{"formula": "Ca5In2P6", "sg": "Pbam", "xc": "r2SCAN meta-GGA", "E_above_hull [meV/atom]": 6, "cohesive energy E_c [eV per atom]": 3.82, "theoretical density [g cm⁻³]": 3.36}
{"formula": "AgScSnS4", "sg": "Imma, no. 74", "xc": "r2SCAN meta-GGA", "E_above_hull [meV/atom]": 0.0, "cohesive energy E_c [eV per atom]": 4.18, "theoretical density [g cm⁻³]": 4.26, "formation energy with SOC [eV per atom]": -1.036}
{"formula": "NiScRhO5", "sg": "P2_1/c, no. 14", "xc": "r²SCAN+U", "formation enthalpy [eV per atom]": -1.84}
{"formula": "Sc4PtZnGa2", "sg": "R-3m, no. 166", "xc": "r2SCAN meta-GGA", "bare plasma frequency ω_pl [eV]": 3.57, "rms Fermi velocity ⟨v_F²⟩^(1/2) [×10⁵ m/s]": 4.60, "ρ_0λ product [×10⁻¹⁶ Ω m²]": 18.7, "minimum plasma frequency [eV]": 3.55, "ω_p,max [eV]": 3.57, "ρ_0λ along the best axis [×10⁻¹⁶ Ω m²]": 18.6}
{"formula": "La3YCu2", "sg": "Pmc2_1, no. 26", "xc": "r2SCAN meta-GGA", "bulk modulus [GPa]": 43}
{"formula": "Sr2Ag6ZnGa", "sg": "C2/m, no. 12", "xc": "r2SCAN meta-GGA", "formation enthalpy [eV per atom]": -0.16}
{"formula": "stannite Cu2FeSnS4", "xc": "r2SCAN meta-GGA", "dE_g/dP [meV/GPa]": 10.9, "calculated V(dE_g/dV) [eV]": -0.83, "calculated derivative of the smallest direct gap with respect to ln V [eV]": 0.40, "d(log moment)/d(log volume)": 0.19, "K [GPa]": 76.4}
{"formula": "ScNpTiO6", "sg": "P4_2nm, no. 102", "xc": "r2SCAN meta-GGA", "absolute local spin moment on Np including SOC [Bohr magnetons]": 1.69, "net spin moment μ_S from a spin-orbit calculation [μB per formula unit]": 1.89}
{"formula": "K2Mg5SnO8", "sg": "R-3m, no. 166", "xc": "r²SCAN+rVV10", "theoretical density [g cm⁻³]": 4.14, "energy above the lowest-energy combination of other phases [meV/atom]": 70, "cohesive energy E_c [eV per atom]": 4.84}
{"formula": "cation-ordered rock-salt Li3NbO4", "xc": "r²SCAN with spin–orbit coupling", "spin splitting of the valence band [meV]": 1, "spin splitting Δ_CB [meV]": 0.00}
{"formula": "LaO(O2)", "sg": "P-4m2, no. 115", "xc": "r2SCAN meta-GGA", "theoretical density [g cm⁻³]": 5.43, "cohesive energy E_c [eV per atom]": 5.36}
{"formula": "Ba3Ti2O7", "sg": "I4/mmm, no. 139", "case": "p-type transport", "xc": "r²SCAN with spin–orbit coupling", "(S²σ/τ)_max at T = 300 K [×10¹⁰ W/(m K² s)]": 30, "(S²σ/τ)_max at T = 600 K [×10¹⁰ W/(m K² s)]": 43, "(S²σ/τ)_max at T = 900 K [×10¹⁰ W/(m K² s)]": 52}
{"formula": "Y2CoRhC", "sg": "P4/mmm, no. 123", "xc": "r2SCAN meta-GGA", "C11 [GPa]": 229, "C12 [GPa]": 58.7, "C13 [GPa]": 48.8, "C33 [GPa]": 341, "C44 [GPa]": 36.2, "C66 [GPa]": 49.3}
{"formula": "Sc3Ga", "sg": "Pm-3m", "xc": "MS-PBEl", "calculated energy band gap [eV]": 0.00}
{"formula": "KMg4As3", "sg": "R-3m, no. 166", "xc": "r²SCAN+rVV10", "hole effective mass in the ab plane [m_e]": 0.61, "hole effective mass along the c axis [m_e]": 3.4}
{"formula": "Ag2HgGeTeSe3", "sg": "Cm, no. 8", "case": "electron transport", "xc": "HSE06 with spin–orbit coupling", "900 K Seebeck coefficient when doped to 1e+18 carriers per cubic centimeter [μV K⁻¹]": -175, "900 K Seebeck coefficient when doped to 1e+19 carriers per cubic centimeter [μV K⁻¹]": -164, "900 K Seebeck coefficient when doped to 1e+20 carriers per cubic centimeter [μV K⁻¹]": -96}
{"formula": "MoCr2Rh5", "sg": "I4/mmm", "xc": "r2SCAN meta-GGA", "abs. cross section per particle volume (small sphere in water, 400–700 nm) [μm²/μm³]": 9.2, "abs. cross section per particle volume (small sphere in water, 700–1350 nm) [μm²/μm³]": 2.3}
{"formula": "Na2MgMoO4", "sg": "P2/m, no. 10", "xc": "r²SCAN+U", "electron effective mass for density of states calculations [m_e]": 7.7, "effective density of states in the conduction band at 300 K [cm^-3]": 5.4e+20, "energy of the next same-spin conduction band above the lowest conduction band [eV]": 1.15, "hole mass [m_e]": 2.9, "hole DOS effective mass [m_e]": 3.2, "N_v at 300 K [cm^-3]": 1.4e+20}
{"formula": "chalcopyrite CuInTe2", "xc": "HSEsol", "calculated energy band gap [eV]": 1.05, "expt.": "band gap 0.95 eV"}
{"formula": "hexagonal BN(0001)/CaMg2As2(0001) heterojunction", "xc": "r²SCAN+rVV10 with HSE06 band edges", "valence band offset ΔE_v (positive if lower in CaMg2As2) [eV]": -3.55, "conduction band offset ΔE_c (positive if lower in CaMg2As2) [eV]": 0.12}
{"formula": "SrZnO2", "sg": "Pna21", "case": "holes", "xc": "HSE06 with spin–orbit coupling", "remark": "The holes are so heavy that they may hop rather than move in bands, which the calculation assumes", "300 K Seebeck coefficient when doped to 1e+18 carriers per cubic centimeter [μV K⁻¹]": 804, "300 K Seebeck coefficient when doped to 1e+19 carriers per cubic centimeter [μV K⁻¹]": 606, "300 K Seebeck coefficient when doped to 1e+20 carriers per cubic centimeter [μV K⁻¹]": 408, "300 K Seebeck coefficient when doped to 1e+21 carriers per cubic centimeter [μV K⁻¹]": 214}
{"formula": "Pd6AuSb", "sg": "P4/mmm, no. 123", "case": "121Sb nuclear gamma resonance (NGR) spectrum", "xc": "r2SCAN meta-GGA", "Sb isomer shift δ (vs. InSb) [mm/s]": 0.92, "electric quadrupole interaction parameter eQV_zz for antimony [mm/s]": 0.20, "Sb-site V_zz [×10²¹ V/m²]": -0.46, "η of the EFG at Sb": 0.00}
{"formula": "magnetoplumbite-type SrGa12O19", "xc": "r²SCAN with spin–orbit coupling", "spin splitting of the valence band [meV]": 0.00, "VB spin-splitting coefficient α [eV Å]": 0.00, "spin splitting Δ_CB [meV]": 0.00, "spin-splitting coefficient α_CB [eV Å]": 0.00}
{"formula": "Y2Cu2Zn", "sg": "Immm, no. 71", "xc": "r2SCAN meta-GGA", "mean atoms-in-molecules (AIM) charge on Y [e]": 1.51, "mean atoms-in-molecules (AIM) charge on Cu [e]": -1.11, "mean atoms-in-molecules (AIM) charge on Zn [e]": -0.80}
{"formula": "NaPuVBr6", "sg": "P-31c, no. 163", "xc": "r²SCAN+U", "cell volume per atom [A^3/atom]": 31.4}
{"formula": "HfAgZn", "sg": "P-6m2, no. 187", "xc": "r2SCAN meta-GGA", "room-temperature resistivity [μΩ·cm]": 29.8}
{"formula": "Ga3AlN4", "sg": "Pm, no. 6", "xc": "HSE06 hybrid DFT", "cell volume per atom [A^3/atom]": 11.1}
{"formula": "Co2Mn3Cr3O16", "sg": "Cm", "xc": "r²SCAN+U", "avg. Bader vol. (Co) [Å³]": 7.0, "avg. Bader vol. (Mn) [Å³]": 6.7, "avg. Bader vol. (Cr) [Å³]": 6.8, "avg. Bader vol. (O) [Å³]": 11.5}
{"formula": "Y6Ag3Al", "sg": "P2_1/m, no. 11", "xc": "r2SCAN meta-GGA", "number of electrons in occupied 4d states per Y atom": 2.1, "mean energy of the filled yttrium 4d states measured from the Fermi level [eV]": -1.50, "number of electrons in occupied 4d states per Ag atom": 9.7, "mean energy of the filled silver 4d states measured from the Fermi level [eV]": -5.27, "number of electrons in occupied 3p states per Al atom": 2.6, "mean energy of the filled aluminum 3p states measured from the Fermi level [eV]": -1.70}
{"formula": "ZnN6", "sg": "C2, no. 5", "case": "(010) plane strained biaxially by +2.4%", "xc": "r2SCAN meta-GGA", "remark": "doubtful", "electron effective mass [m_e]": 1.27}
{"formula": "Sr6Al2O", "sg": "Fm-3m", "xc": "HSE06 hybrid DFT", "formation enthalpy [eV per atom]": -0.60}
{"formula": "Co3Si", "sg": "P6_3/mmc, no. 194", "case": "under uniaxial strain of -1.2% in the [0001] direction", "xc": "PET-MAD-S 1.6 (machine-learned potential)", "lowest ω_opt(Γ) (< 0 if imaginary) [1/cm]": 70.35}